First-principles data

- Chevrel-phase Mo₃S₄: r2SCAN meta-GGA V(300 K) 19.66 A^3/atom, crystal density (300 K) 5.02 g cm⁻³, heat capacity C_p at 300 K 162.4 J/(mol K); vs experimental value: volume 18.99 Å³/atom (diffraction), density 5.2 g/cm³ (X-ray density from lattice parameters)
- V2Fe4GeSi (P4/mmm): r2SCAN meta-GGA E_hull 36 meV per atom, cohesion energy 4.82 eV per atom, N(E_F) 0.35 per eV per atom, Sommerfeld parameter γ from the bare DOS at E_F 6.48 mJ/(mol K²), density 7.68 g cm⁻³
- V₃Ni₄Pt₄ (Immm, No. 71): r2SCAN meta-GGA E_hull 51 meV per atom, cohesion energy 5.43 eV per atom, N(E_F) 1.00 per eV per atom, Sommerfeld parameter γ from the bare DOS at E_F 25.9 mJ/(mol K²), density 13.68 g cm⁻³, E_form (SOC) -0.397 eV per atom
- Sr2Ti2As2OF2 (I4/mmm): r2SCAN meta-GGA V(300 K) 17.97 A^3/atom, crystal density (300 K) 4.87 g cm⁻³, static bulk modulus 76 GPa, bulk modulus of elasticity at 0 K 74 GPa, bulk modulus of elasticity at 300 K 72 GPa, heat capacity C_p at 300 K 206.1 J/(mol K)
- MoCo8 (I4/mmm), (001) surface, 3.5 Å film: PBEsol+DMFT γ 194.49 mJ/(mol K²)
- Zr6Cu16Al7 (Fm-3m): r2SCAN meta-GGA E_hull 0.0 meV per atom, cohesion energy 4.58 eV per atom, N(E_F) 0.39 per eV per atom, Sommerfeld parameter γ from the bare DOS at E_F 26.4 mJ/(mol K²), density 6.97 g cm⁻³
- Ba₅RhPd (C2/c, No. 15): r2SCAN meta-GGA E_hull 92 meV per atom, cohesion energy 3.05 eV per atom, N(E_F) 0.68 per eV per atom, Sommerfeld parameter γ from the bare DOS at E_F 11.27 mJ/(mol K²), density 4.50 g cm⁻³
- CoPdIn₂ (P4/mmm, No. 123): r2SCAN meta-GGA E_hull 164 meV per atom, cohesion energy 3.61 eV per atom, N(E_F) 0.37 per eV per atom, Sommerfeld parameter γ from the bare DOS at E_F 3.48 mJ/(mol K²), density 9.99 g cm⁻³
- Ho₂TeS₂ (Immm, No. 71): r²SCAN, harmonic, at constant volume r²SCAN-calculated harmonic lattice heat capacity C_v at 298 K 117.5 J/(mol K)
- ZrNi₄Al (F4̄3m, No. 216): r2SCAN meta-GGA E_hull 48 meV per atom, cohesion energy 5.12 eV per atom, N(E_F) 0.79 per eV per atom, Sommerfeld parameter γ from the bare DOS at E_F 11.16 mJ/(mol K²), density 7.68 g cm⁻³
- Sr₂Ir₂CuSi₃ (Amm2, No. 38): r2SCAN meta-GGA cohesion energy 5.19 eV per atom, N(E_F) 0.42 per eV per atom, Sommerfeld parameter γ from the bare DOS at E_F 7.92 mJ/(mol K²), density 7.76 g cm⁻³, E_form (SOC) -0.708 eV per atom
- La₂RuGa₆ (Fm3̄m, No. 225): r2SCAN meta-GGA E_hull 39 meV per atom, cohesion energy 4.12 eV per atom, N(E_F) 0.64 per eV per atom, Sommerfeld parameter γ from the bare DOS at E_F 13.50 mJ/(mol K²), density 7.37 g cm⁻³